Crystal & Space group & Case & Theory & Remark & Result & expt. \\
\hline
melt-quenched amorphous B0.648N0.352:H (12 at.% H, 2.640 g/cm3) & - & - & r2SCAN+rVV10 & a learned potential made the glass & harmonic heat capacity (500 K) 1.51 J/(g K); harmonic heat capacity (600 K) 1.68 J/(g K) & - \\
CoMgO6Te & P-31c & evaluated at temperature T = 600 K & r2SCAN+U & - & lattice thermal conductivity within one 100 nm grain (a) 3.8 W/(m K); lattice thermal conductivity within one 100 nm grain (b) 3.8 W/(m K); lattice thermal conductivity within one 100 nm grain (c) 2.0 W/(m K) & - \\
Al2MgTe4 & P-42m & - & r2SCAN+rVV10 & - & elastic constant (C11) 53.1 GPa; elastic constant (C12) 37.2 GPa; elastic constant (C13) 23.8 GPa; elastic constant (C33) 45.9 GPa; elastic constant (C44) 20.5 GPa; elastic constant (C66) 32.6 GPa & - \\
C9H7NS & P212121 & - & r2SCAN+rVV10 & - & volume 10.4 Å³ per atom & - \\
ScAu3Al & C2/m & - & r²SCAN & - & mean Bader charge (Sc) 1.67 e; mean Bader charge (Au) -1.09 e; mean Bader charge (Al) 1.61 e & - \\
Br4HK5 & I4/mmm & - & r2SCAN+rVV10 & - & energy above hull 27 meV/atom; cohesive energy 2.91 eV/atom; density 2.57 g/cm³ & - \\
a-Co-Fe-Ta-Y (24 at.% Fe, 20 at.% Ta and 7 at.% Y, balance Co) & - & - & r²SCAN & a learned potential made the glass & density 10.19 g/cm³; mean coordination 12.4; mean bond length 2.689 Å; formation energy 0.0654 eV/atom & - \\
MgS3Se2Zn4 & R3m & - & GGA-PBEsol & - & lattice constant a 3.904 Å; lattice constant c 47.97 Å; density 4.247 g/cm³; mean distance to the nearest neighbour 2.367 Å; shortest distance from Mg to its first shell of neighbours 2.410 Å; longest distance from Mg to its first shell of neighbours 2.454 Å & - \\
InGa5P3Sb3 & P3m1 & - & r²SCAN & - & lowest optical phonon at the zone centre (negative if imaginary) 28.11 cm⁻¹ & - \\
AgCu3Al8 & C222 & - & MACE-MPA-0 (machine-learned potential) & - & volume 15.7 Å³ per atom & - \\
BaSr3Pd & Pm-3m & - & r²SCAN & - & permittivity at 633 nm (ε1) -4.2; permittivity at 633 nm (ε2) 10 & - \\
F8FeTc2 & P-1 & - & r2SCAN+U & - & volume 13.6 Å³ per atom & - \\
Cu2RhZr3 & Cmmm & - & r²SCAN & - & states at the Fermi level 0.91 per eV per atom & - \\
Dy0.9Zr0.1O1.55/GaN & - & - & r²SCAN & a learned potential made the glass & insulator density 7.903 g/cm³; insulator's optical permittivity 3.871 & - \\
Ba4Ca3Sr & Pmn21 & - & r²SCAN & - & elastic constant (C11) 24.8 GPa; elastic constant (C12) 2.7 GPa; elastic constant (C13) 2.8 GPa; elastic constant (C22) 21.5 GPa; elastic constant (C23) 10.7 GPa; elastic constant (C33) 22.9 GPa & - \\
AgBr4CuZn & P1 & - & r²SCAN & - & volume 28.0 Å³ per atom & - \\
BEu2IN2 & R-3m & - & r²SCAN & - & energy above hull 12 meV/atom; cohesive energy 5.03 eV/atom; density 5.83 g/cm³; formation energy with spin-orbit coupling -1.458 eV/atom & BEu2IN2 (monoclinic): density = 5.57 g/cm³ (X-ray density from lattice parameters) \\
HfP2Sr & R3m & - & r²SCAN & - & mean Bader charge (Sr) 1.39 e; mean Bader charge (Hf) 1.98 e; mean Bader charge (P) -1.69 e & - \\
GdMnO6Te & C2/c & - & HSE & - & sizes of the largest moments within atomic spheres (Gd) 6.88 μB; sizes of the largest moments within atomic spheres (Mn) 3.35 μB & - \\
Cs2NpO4 (cesium neptunate) & I4/mmm & - & r2SCAN+rVV10 & without scattering by spins & lattice thermal conductivity along a at 300 K by the Boltzmann equation in r2SCAN 6.14 W/(m K); lattice thermal conductivity along b at 300 K by the Boltzmann equation in r2SCAN 6.14 W/(m K); lattice thermal conductivity along c at 300 K by the Boltzmann equation in r2SCAN 1.51 W/(m K); mean lattice thermal conductivity with one isotope of each element at 300 K by the Boltzmann equation in r2SCAN 4.61 W/(m K); lattice thermal conductivity in its best direction at 300 K by the Boltzmann equation in r2SCAN 6.14 W/(m K) & - \\
CdK2N12 & C2/m & hole-type charge carriers & HSE06 with spin–orbit coupling & - & Seebeck coefficient at 600 K (doping 1e+18 per cm³) 768 μV/K; Seebeck coefficient at 600 K (doping 1e+19 per cm³) 570 μV/K; Seebeck coefficient at 600 K (doping 1e+20 per cm³) 372 μV/K; Seebeck coefficient at 600 K (doping 1e+21 per cm³) 178 μV/K & - \\
RhSc5 & C2/m & - & GGA-PBEsol & - & lowest optical phonon at the zone centre (negative if imaginary) 100.6 cm⁻¹ & - \\
TiSi2N4 & Pnma & - & r²SCAN & - & volume 10.9 Å³ per atom & - \\
amorphous GeO2 on 3C-SiC & - & - & dielectric-dependent PBE0 & a learned potential made the glass; this method failed its lab check & computed insulator gap 6.645 eV & - \\
BBi3Ti5 & P63/mcm & - & r²SCAN & - & states at the Fermi level 0.36 per eV per atom & - \\
β-As2Te3 & R-3m & -1.5% uniaxial strain along [0001] & r2SCAN+D3(BJ) & - & volume 27.8 Å³ per atom & unstrained As2Te3 (C2/m): volume = 28.45 Å³/atom (diffraction) \\
Si2Sr3Zn & P21/c & - & r²SCAN & - & electrons per atom (filled shells, Zn 3d) 10; band centre from the valence band top (filled shells, Zn 3d) -7.03 eV; electrons per atom (filled shells, Si 3p) 4.3; band centre from the valence band top (filled shells, Si 3p) -0.97 eV & - \\
Bi6In5 & Immm & - & r2SCAN+rVV10 & - & plasma frequency 5.11 eV; rms Fermi velocity 8.30 ×10⁵ m/s; resistivity times mean free path 16.5 ×10⁻¹⁶ Ω m²; lowest plasma frequency 4.73 eV; highest plasma frequency 5.65 eV; resistivity times mean free path along best axis 13.9 ×10⁻¹⁶ Ω m² & - \\
Co3CuS8 & R-3 & - & r²SCAN & - & density of states within about 0.4 eV of the Fermi level 0.562 states/eV per atom & - \\
C12H24MgO2 & P-1 & holes & r2SCAN with spin–orbit coupling & The holes are so heavy that they may hop rather than move in bands, which the calculation assumes & highest power factor over relaxation time (300 K) 1.3 ×10¹⁰ W/(m K² s); highest power factor over relaxation time (600 K) 0.71 ×10¹⁰ W/(m K² s); highest power factor over relaxation time (900 K) 0.70 ×10¹⁰ W/(m K² s) & - \\
AlCoGd3S7 & P63 & - & PBEsol+SOC & doubtful & largest spin moment on one atom 6.732 μB; largest orbital moment on one atom, in size 0.073 μB & - \\
V9Cu & Cmmm & - & r²SCAN & - & nearest neighbours (Cu–Cu) 2.50 Å; nearest neighbours (V–V) 2.50 Å & - \\